LaCuSe2 (space group P2_1/c) by an optimally tuned hybrid with spin-orbit coupling -> theoretical band gap 1.93 eV
Rb2SeO4 (space group Pnma) by HSE06 -> theoretical band gap 5.97 eV
ordered Cd0.4Zn0.6S0.4Te0.6 (space group R3m), (0001)-plane biaxial strain: +2.4% by DD-RSH-CAM -> theoretical band gap 1.36 eV
CoSn (space group P2_1/c), at the lattice parameters of IrSn by HSE06 -> theoretical band gap 0.00 eV [expt.: unstrained CoSn (P6/mmm): band gap = 0 eV (metallic, no gap)]
Li2PuBr6 (space group P-31c) by HSE06 -> theoretical band gap 2.20 eV
NbPt5Zn2 (space group I4/mmm), (001)-plane biaxial strain: -2% by MS-PBEl -> theoretical band gap 0.00 eV
Co2V2O7 (space group P2_1/c) by HSE06 -> theoretical band gap 3.44 eV
TiPtGe (space group P-6m2) by AM05 -> theoretical band gap 0.00 eV
Th2S3 (space group Pnma) by r2SCANh -> theoretical band gap 0.00 eV
Rb3CoRh2S6 (space group C2/m) by HSE06 -> theoretical band gap 2.33 eV
2H-WS2 (space group P63/mmc) by HSE06 -> theoretical band gap 1.50 eV [expt.: band gap = 1.4 eV (bulk, indirect)]
CeCI (space group C2/m) by HSE06 -> theoretical band gap 0.00 eV
GaAs (space group P4_2/mnm), (001)-plane biaxial strain: +3.6% by PBEsol -> theoretical band gap 0.00 eV [expt.: unstrained GaAs (zincblende, F-43m): band gap = 1.42 eV (298 K)]
Sr2LaTaO6 (space group C2/m) by r2SCAN -> theoretical band gap 4.15 eV
Ti2CBr2 (space group R-3m) by HSE06 -> theoretical band gap 0.00 eV
BaLaAlHfO6 (space group R3) by r2SCAN -> theoretical band gap 4.55 eV